Calculated properties

intermetallic RbAu (space group Fm-3m) by r2SCAN => calculated band gap 2.51 eV
Ta2TiVSi4 (tantalum titanium vanadium silicide) (space group Pmm2) by HISS (remark: doubtful: it relaxed to a cell whose proportions differ from the given one's by over 8%) => calculated band gap 0.00 eV
Be4SnS4 (beryllium tin sulfide) (space group Pm) by r²SCAN+rVV10 => calculated band gap 0.00 eV
NaLiZnGeSe4 (space group Pc) by r²SCAN50 => calculated band gap 5.18 eV
ordered Na2AuI2.5Cl0.5 (space group C2/m) by HSE06 => calculated band gap 1.99 eV
RbK2LaBr6 (rubidium potassium lanthanum bromide) (space group R3), -0.5% (0001) biaxial strain by N12 => calculated band gap 3.27 eV
InNHF (space group P2_1) by HSE06+D3 => calculated band gap 2.76 eV
Sr3HfZrO7 (strontium hafnium zirconium oxide) (space group I4mm) by revTPSS => calculated band gap 3.43 eV
Cd3MnFe4Ga4S16 (space group P1) by HSE06 => calculated band gap 2.34 eV
SrCu2O2 (strontium copper oxide) (space group I4_1/amd) by HSE06 => calculated band gap 3.19 eV; vs expt.: band gap = 3.3 eV
MgSe (space group P42/mnm) by rev-vdW-DF2 => calculated band gap 2.26 eV; vs expt.: MgSe (zinc blende, F-43m): band gap = 4.05 eV (300 K)
LaCrCl2F4 (space group I4/mmm), +2% (001) biaxial strain by r²SCAN+rVV10 => calculated band gap 2.52 eV
intermetallic Zr3Mn2Ga6 (space group Pmmn) by r2SCAN => calculated band gap 0.00 eV
La3CoWO6S3 (space group P6_3/m) by HSE06 => calculated band gap 1.97 eV
SiO2 (space group P2_1/c) by HSE06 => calculated band gap 7.57 eV; vs expt.: SiO2 (phase not stated): band gap = 9.0 eV (indirect)
Na2CoPt2O6 (sodium cobalt platinum oxide) (space group C2/m) by HSE06 => calculated band gap 3.11 eV
C15H14O2 (space group P-1) by HSE06 => calculated band gap 3.89 eV
ordered LaNiSb0.5P0.5 (space group P-6m2) by HSE06 => calculated band gap 0.00 eV
PTe (space group I4/mmm) by r2SCAN => calculated band gap 0.00 eV
Hf4InPC2 (space group P-6m2) by r2SCAN => calculated band gap 0.00 eV
MgRuCuZn (space group Pmmm), +2.4% biaxial strain in the (001) plane by HSE06 => calculated band gap 0.00 eV
Rb2NaHoCl6 (rubidium sodium holmium chloride) (space group I4/m) by HSE06 (remark: 4f levels left out) => calculated band gap 6.80 eV
ordered AlP0.2As0.2Sb0.6 (space group Imm2) by evGW0@r²SCAN => calculated band gap 1.73 eV
Sc2S2Te (space group Immm), +3% biaxial strain parallel to (001), zero out-of-plane strain by GW (G0W0@r²SCAN) => calculated band gap 2.39 eV